Calculated properties

orthorhombic Al₂GaBAs₄ (space group Pmm2, no. 25)
functional: B3PW91
calculated largest energy gap near the Fermi level: 1.813 eV
calculated electronic gap between occupied and empty levels: 1.813 eV

monoclinic HgCd₅S₆ (space group P2, no. 3), point defect N_S (next to 4 Cd), 1 in every 12 substituted
functional: HSE06
calculated largest energy gap near the Fermi level: 1.548 eV
calculated electronic gap between occupied and empty levels: 0.000 eV

high-pressure clinoenstatite (MgSiO3) (space group C2/c), Ga substituting for Mg (site 1 of 2), 1 in 12
functional: r2SCAN-L
calculated largest energy gap near the Fermi level: 3.429 eV
calculated electronic gap between occupied and empty levels: 0.675 eV
experimental value: undoped MgSiO3 (enstatite, Pbca): band gap 8.8 eV (300 K, normal-incidence specular reflectance)

orthorhombic ZrScLuO₅ (space group Cmc2₁, no. 36), point defect V_Lu⁰, 32-atom simulation cell
functional: HSE06
calculated largest energy gap near the Fermi level: 3.032 eV
calculated electronic gap between occupied and empty levels: 2.147 eV
net spin magnetic moment per cell: 3 Bohr magnetons
largest atomic spin magnetic moment: 0.828 Bohr magnetons

monoclinic GaBa₂LiS₄ (space group P2₁/m, no. 11), point defect As_S (site 1 of 3), 1 in every 16 substituted
functional: DD-PBE0
calculated largest energy gap near the Fermi level: 1.843 eV
calculated electronic gap between occupied and empty levels: 1.843 eV
net spin magnetic moment per cell: 1 Bohr magnetons
largest atomic spin magnetic moment: 0.350 Bohr magnetons
experimental value: undoped GaBa2LiS4 (P21/m): band gap 3.54 eV (diffuse reflectance)

CuInS2 (space group R3m), neutral S vacancy (next to 3 Cu and 1 In), 28-atom cell
functional: r2SCAN+rVV10
calculated largest energy gap near the Fermi level: 0.387 eV
calculated electronic gap between occupied and empty levels: 0.387 eV
experimental value: undoped CuInS2 (chalcopyrite): band gap 1.5 eV (direct, rounded value)

tetragonal FeNaCs₂Br₆ (space group I4/mmm, no. 139), point defect Ba_Cs, 1 in every 6 substituted
functional: r2SCAN50
remark: not the ground state; doubtful: the cell's symmetry or starting geometry may have kept it from a lower structure
calculated largest energy gap near the Fermi level: 2.050 eV
calculated electronic gap between occupied and empty levels: 0.000 eV

CaAl2O4 (space group P21/m), Pt substituting for Al (site 2 of 2), 12.5% Pt
functional: CAM-B3LYP
remark: doubtful
calculated largest energy gap near the Fermi level: 5.848 eV

trirutile Ta₂ZnO₆, point defect C_O (site 1 of 2), 4.17% C substitution
functional: DD-r2SCANH
calculated largest energy gap near the Fermi level: 2.741 eV
calculated electronic gap between occupied and empty levels: 2.741 eV
net spin magnetic moment per cell: 2 Bohr magnetons
largest atomic spin magnetic moment: 1.063 Bohr magnetons
experimental value: undoped Ta2ZnO6 (Pbcn): band gap 4.36 eV

monoclinic Ti₃Si₅C₈ (space group Cm, no. 8), point defect Al_Si (site 5 of 5), 1 in every 10 substituted
functional: TPSS
calculated largest energy gap near the Fermi level: 1.264 eV
calculated electronic gap between occupied and empty levels: 0.000 eV

triclinic ordered Cd₀.₈Hg₀.₂Se₀.₂Te₀.₈ (space group P1, no. 1), point defect Ga_Cd (site 4 of 4), 1 in every 12 substituted
functional: HSE06
calculated largest energy gap near the Fermi level: 0.757 eV
calculated electronic gap between occupied and empty levels: 0.000 eV

trigonal GaInScN₃ (space group P3m1, no. 156), point defect V_Ga⁰ (site 1 of 2), 36-atom simulation cell
functional: r2SCAN-L
calculated largest energy gap near the Fermi level: 0.206 eV
calculated electronic gap between occupied and empty levels: 0.206 eV

rhombohedral AuK₃Se₂ (space group R-3c, no. 167), point defect Seᵢ⁰, 24-atom simulation cell
functional: PBEsol0
calculated largest energy gap near the Fermi level: 3.565 eV
calculated electronic gap between occupied and empty levels: 3.565 eV

monazite-type CaSeO₄, point defect V_O⁰ (site 1 of 4), 24-atom simulation cell
functional: HSE06
calculated largest energy gap near the Fermi level: 5.021 eV
calculated electronic gap between occupied and empty levels: 5.021 eV

monoclinic ordered In₀.₁₂₅Al₀.₈₇₅P₀.₇₅As₀.₂₅ (space group Cm, no. 8), point defect In_Al⁰ (site 2 of 7), 32-atom simulation cell
functional: PBEsol
calculated largest energy gap near the Fermi level: 1.310 eV
calculated electronic gap between occupied and empty levels: 1.310 eV

triclinic ordered PbS₀.₅Se₀.₂₅Te₀.₂₅ (space group P-1, no. 2)
functional: AM05
calculated largest energy gap near the Fermi level: 0.472 eV
calculated electronic gap between occupied and empty levels: 0.472 eV

CuGaSnSe4 (space group I-4)
functional: HSE06
calculated largest energy gap near the Fermi level: 1.558 eV
calculated electronic gap between occupied and empty levels: 1.558 eV
experimental value: CuGaSnSe4 (tetragonal): band gap 1.42 eV

chalcopyrite AlAgS₂
functional: LDA
calculated largest energy gap near the Fermi level: 1.761 eV
calculated electronic gap between occupied and empty levels: 1.761 eV
experimental value: band gap 3.13 eV (chalcopyrite)

monoclinic In₅TlS₆ (space group P2₁/m, no. 11), point defect Ga_Tl, 1 in every 4 substituted
functional: r2SCAN+rVV10
calculated largest energy gap near the Fermi level: 1.206 eV
calculated electronic gap between occupied and empty levels: 1.206 eV

wadsleyite (Mg₂SiO₄), point defect Nb_Si, 1 in every 4 substituted
functional: r2SCAN
calculated largest energy gap near the Fermi level: 3.452 eV
calculated electronic gap between occupied and empty levels: 0.859 eV
experimental value: undoped Mg2SiO4 (forsterite, Pnma): band gap 7.8 eV

trigonal ordered In₀.₅Ga₀.₁₂₅Al₀.₃₇₅N (space group P3m1, no. 156)
functional: HSE06
calculated largest energy gap near the Fermi level: 1.646 eV
calculated electronic gap between occupied and empty levels: 1.646 eV

monoclinic Hg₂CdS₂Se (space group C2, no. 5), point defect V_S⁰, 24-atom simulation cell
functional: rVV10
calculated largest energy gap near the Fermi level: 0.776 eV
calculated electronic gap between occupied and empty levels: 0.776 eV

monoclinic BiIn₈As₉ (space group Cm, no. 8), middle impurity pair
functional: r2SCAN0
calculated largest energy gap near the Fermi level: 1.117 eV
calculated electronic gap between occupied and empty levels: 1.117 eV

tetragonal Al₂ZnSe₄ (space group I4₁/amd, no. 141), point defect Sn_Al, 1 in every 8 substituted
functional: PBEsol
calculated largest energy gap near the Fermi level: 0.452 eV
calculated electronic gap between occupied and empty levels: 0.000 eV
experimental value: Al2ZnSe4 (I-4): band gap 3.52 eV (at 13 K, by optical spectroscopy, on a single crystal)